Calculated properties

crystal & symmetry & case & functional & remark & V/N [Å3/atom] & lab value \\
\hline
Cu4Ge2SeSTe4 & Cm & - & DFT-PBEsol & - & 24 & - \\
Sc$_3$Ni$_4$Zn$_2$ & C2/m, monoclinic & - & r2SCAN+rVV10 & - & 14 & - \\
SnV$_2$O$_6$ & C2/m, monoclinic & - & r2SCAN+U & - & 10 & - \\
WMoRuRh & P4/mmm & 2 + 2 superlattice & PET-OMat-S (machine-learned potential) & - & 15 & - \\
magnesium hexafluorozirconate & R-3, rhombohedral & - & TM & doubtful: it relaxed to a cell whose proportions differ from the given one's by over 8% & 13 & - \\
GePtO$_4$ & P2/m, monoclinic & - & AM05 & - & 10 & - \\
beta-yttrium fluoride & - & - & r2SCAN+D4 & - & 12 & volume 11.95 Å³/atom (diffraction) \\
TaVPd$_2$ & P4mm, tetragonal & - & hybrid DFT (HSE06) & - & 15 & - \\
ZnSnTeO$_6$ & P-31c, trigonal & - & DFT (r2SCAN) & - & 11 & - \\
Fe$_2$Pd$_2$Ni$_5$ & C2/m, monoclinic & (010) in-plane biaxial strain of +1.5% & SevenNet-l3i5 (machine-learned potential) & - & 12 & - \\
NaAgMgSnS$_4$ & I-4, tetragonal & - & MACE-MPA-0 (machine-learned potential) & - & 26 & - \\
rock-salt tin telluride & - & - & DFT-PBEsol & - & 31 & volume 31.45 Å³/atom (diffraction) \\
ScTi$_2$Ir$_3$ & P4/mmm, tetragonal & - & DFT (r2SCAN) & - & 16 & - \\
CdTl2Cl2 & I4/mmm & - & PET-MAD-S 1.6 (machine-learned potential) & - & 37 & - \\
Ti3Cu3S8 & R-3m & - & PET-MAD-S 1.6 (machine-learned potential) & - & 18 & - \\
ordered Sc$_{0.625}$Ga$_{0.375}$N & Pmmm, orthorhombic & - & PET-OMAD-S (machine-learned potential) & - & 11 & - \\
zinc silicate phase II & - & P = 3 GPa & r2SCAN+D3(BJ)-ATM & - & 11 & Zn2SiO4 (R-3) at ambient pressure: volume 12.42 Å³/atom (diffraction) \\
AgAuGa2Se4 & P2/m & - & DFT (r2SCAN) & - & 31 & - \\
Sc$_5$ZrAu$_4$ & P4/mmm, tetragonal & - & DFT (r2SCAN) & - & 20 & - \\
TaNb$_6$Rh$_2$ & C2/m, monoclinic & - & DFT (r2SCAN) & - & 17 & - \\
Mo$_3$Rh$_3$Pt$_2$ & Pmmm, orthorhombic & - & DFT (r2SCAN) & - & 15 & - \\
BaOsF6 & R-3m & at 10 GPa & SevenNet-l3i5 (machine-learned potential) & - & 14 & - \\
ScAg2O4 & I41/a & +0.75% uniaxial strain along [001] & DFT (r2SCAN) & - & 12 & - \\
ordered PtSe$_{1.5}$Te$_{0.5}$ & P3m1, trigonal & P = 2 GPa & rVV10 & - & 22 & - \\
IrAgBi$_6$ & C2/m, monoclinic & - & r2SCAN+rVV10 & - & 30 & - \\
W2RuB2 & P4/mnc & - & DFT (r2SCAN) & - & 11 & - \\
AlBAs$_2$ & P-4m2, tetragonal & (100) in-plane biaxial strain of -1% & PET-OMAD-S (machine-learned potential) & - & 18 & - \\
Cu$_3$O$_2$(SeO$_4$) & Cmcm, orthorhombic & - & r2SCAN+U & - & 13 & - \\
C17H18N2O2 & P-1 & - & r2SCAN+rVV10 & - & 9 & - \\
Na$_3$HgF$_6$ & R3, rhombohedral & - & DFT (r2SCAN) & - & 14 & - \\
CaCuSb & P6$_3$/mmc, hexagonal & - & DFT (r2SCAN) & - & 23 & volume 23.29 Å³/atom (diffraction) \\
MgMnPt$_2$ & I4/mmm, tetragonal & - & DFT (r2SCAN) & - & 15 & - \\